First-principles data

Formula & Space group & System & Theory & Result & observed \\
\hline
CsLi6NbO6 & R-3m & - & r²SCAN shifted to the HSE06 gap & onset of direct absorption at 1 per μm 5.61 eV; theoretical onset above band gap 0.37 eV; onset of direct absorption at 10 per μm 5.71 eV; direct absorption at 589 nm 0.00 per μm; efficiency of an ideal solar cell 0.5 μm thick by direct absorption 0.0 % & - \\
CuLaNiSi2 & P4/nmm & (001) in-plane biaxial strain of +0.5% & MS-PBEl & density of states within about 0.2 eV of the Fermi level 0.381 states/eV per atom & - \\
Y2Rh6Si & Fm-3m & - & DFT (r2SCAN) & mean Bader basin volume (Y) 13.6 Å³; mean Bader basin volume (Rh) 18.8 Å³; mean Bader basin volume (Si) 7.8 Å³ & - \\
interface of Al0.1875Ga0.8125N with Al0.75Ga0.25N grown on GaN(0001) & - & - & HSE06+SOC & electron barrier from the first layer into the second 0.694 eV; theoretical first layer's gap 3.572 eV; theoretical second layer's gap 4.544 eV & - \\
ZrS2IBr & P-1 & - & DFT (r2SCAN) & r2SCAN gap without the coupling 1.58 eV & - \\
Heusler Co2GaV & - & - & DFT (r2SCAN) & energy of formation -0.32 eV per atom & formation enthalpy -113.6 kJ/mol (powder, 298 K, high-temperature direct synthesis calorimetry) \\
AgF6NiRb2 & Fm-3m & - & PBEsol+DMFT & largest lasting moment of a d shell in the paramagnet 1.774 μB; largest instantaneous moment of a d shell 1.867 μB & - \\
(010) AsIn4NP2 surface & Cm & thickness t = 10.1 Å & SG4 & surface ionization energy 4.90 eV & - \\